Sn4Bi3 (R-3m)
functional: r2SCAN+rVV10
E above hull: 79 meV/atom
E_coh per atom: 2.99 eV per atom
DOS(E_F): 0.42 per eV per atom
bare electronic specific heat coefficient γ: 7.00 mJ/(mol K²)
density: 8.51 g cm⁻³
formation enthalpy with spin-orbit coupling: 0.093 eV per atom

Co4PtNi (P6/mmm), (11-20) surface, 4.0 Å film
functional: PBEsol+DMFT
electronic specific heat coefficient: 258.24 mJ/(mol K²)

Ni5Rh4Ir (C2/m, monoclinic)
functional: DFT-r2SCAN
E above hull: 39 meV/atom
E_coh per atom: 5.19 eV per atom
DOS(E_F): 1.05 per eV per atom
bare electronic specific heat coefficient γ: 24.7 mJ/(mol K²)
density: 12 g cm⁻³
formation enthalpy with spin-orbit coupling: 0.026 eV per atom

HfTiNbSn (P4mm), -1.6% biaxial strain in the (001) plane
functional: PBEsol+DMFT
electronic specific heat coefficient: 7.580 mJ/(mol K²)

ZrMo2CN2 (Imm2)
functional: PBEsol+DMFT
electronic specific heat coefficient: 6.888 mJ/(mol K²)

Pt8Al21 (I41/a, tetragonal)
functional: DFT-r2SCAN
E above hull: 0.0 meV/atom
E_coh per atom: 4.98 eV per atom
DOS(E_F): 0.21 per eV per atom
bare electronic specific heat coefficient γ: 14.2 mJ/(mol K²)
density: 7.87 g cm⁻³
formation enthalpy with spin-orbit coupling: -0.805 eV per atom
experiment: formation enthalpy -2088 kJ/mol, or -0.7462 eV/atom (quoted from the de Boer and Pretorius compilations)

Ti2Ir3Pt3 (Pmmm, orthorhombic)
functional: DFT-r2SCAN
E above hull: 3 meV/atom
E_coh per atom: 6.83 eV per atom
DOS(E_F): 0.43 per eV per atom
bare electronic specific heat coefficient γ: 8.08 mJ/(mol K²)
density: 17.9 g cm⁻³
formation enthalpy with spin-orbit coupling: -0.844 eV per atom

V3WIr4 (Cmmm, orthorhombic)
functional: DFT-r2SCAN
E above hull: 41 meV/atom
E_coh per atom: 6.80 eV per atom
DOS(E_F): 0.74 per eV per atom
bare electronic specific heat coefficient γ: 13.92 mJ/(mol K²)
density: 16.4 g cm⁻³
formation enthalpy with spin-orbit coupling: -0.486 eV per atom